α-Ti (P63/mmc), +1.5% biaxial strain in the (0001) plane | PBEsol | ρ0λ within the basal plane: 11.72 10⁻¹⁶ Ω m² | ρλ product along [001]: 10.43 10⁻¹⁶ Ω m² | strain energy Es: 4.585 meV atom⁻¹ | average in-plane normal stress (+ tensile, − compressive): 2.899 GPa
CsTa3Te3 (Cmcm) | r2SCAN+rVV10 | total magnetic moment per atom: 0.00 Bohr magnetons per atom
FeSn3O3N (Imm2) | r2SCAN+rVV10 | D_calc: 6.49 g/cm^3 | signed distance to the hull of all other phases (positive above): 131 meV atom⁻¹ | energy of cohesion: 4.59 eV per atom
InSbSeTe2 (R3m), neutral antimony-site vacancy, 35-atom supercell | PBE+D3(BJ) | calculated HOMO-LUMO gap: 0.000 eV | calculated largest Eg near the Fermi energy: 0.252 eV
Sr2Sb (P-62m) | r2SCAN | D_calc: 4.38 g/cm^3 | signed distance to the hull of all other phases (positive above): 108 meV atom⁻¹ | energy of cohesion: 3.02 eV per atom | total DOS at the Fermi energy: 0.48 per eV per atom
Ti2TlC MAX phase | PBEsol with the coupling to phonons | electronic specific heat coefficient γ: 3.06 mJ/(mol K²)
Ti2B2C (R-3m) | LDA | D_calc: 4.89 g/cm^3 | total DOS at the Fermi energy: 0.10 per eV per atom
La2SeS2 (P-3m1) | r2SCAN | average volume per atom: 28.2 Å^3/atom
Ca2ZnN2 (I4/mmm), temperature: 300 | Boltzmann equation in PET-MAD, on a structure that the potential relaxed and DFT didn't | average κL at 300 K (MLIP, BTE): 10.13 W/m·K | MLIP-BTE lattice thermal conductivity κL in the best-conducting direction at 300 K: 10.83 W/m·K | min. principal κL (300 K, BTE, MLIP): 9.78 W/m·K | lattice thermal conductivity anisotropy ratio κ_max/κ_min at 300 K (BTE, machine-learned potential): 1.11 | Tr(κL)/3 of the isotope-pure crystal at 300 K from the phonon Boltzmann equation with an ML interatomic potential: 10.64 W/m·K | mean relative phonon linewidth at 300 K (BTE, machine-learning potential): 1.8 %
C3SeCl (P2/c) | r2SCAN+D4 | E_f: 0.23 eV per atom
tetragonal SrWO4 | PET-OMAD-S (machine-learned potential) | K0: 70 GPa [lab value: bulk modulus 63 GPa (scheelite, powder, ADXRD in diamond-anvil cell)]
SrHfN2 (P4/nmm) | HSE06 | calculated smallest direct band-gap energy Eg,dir: 2.65 eV | D_calc: 7.33 g/cm^3 | signed distance to the hull of all other phases (positive above): -92 meV atom⁻¹
ordered Ba0.5Sr0.5MnO3 (Fm-3m) | r2SCAN+U | maximum local magnetic moment: 2.51 μB | μ_0M_s: 0.00 T | energy of the lowest non-ferromagnetic order relative to the ferromagnetic state: -20 meV per magnetic atom
Cs2PdCl6 (I4/mmm) | r2SCAN+rVV10 | D_calc: 3.84 g/cm^3 | energy of cohesion: 2.96 eV per atom
MgS3 (Fdd2) | r2SCAN, for one domain at 0 K | absolute value of the piezoelectric charge constant d33 along the c axis: 3.5 pC/N
CsPaS3 (P63/mmc) | r2SCAN | calculated smallest direct band-gap energy Eg,dir: 1.38 eV | calculated band-gap energy (incl. SOC): 1.27 eV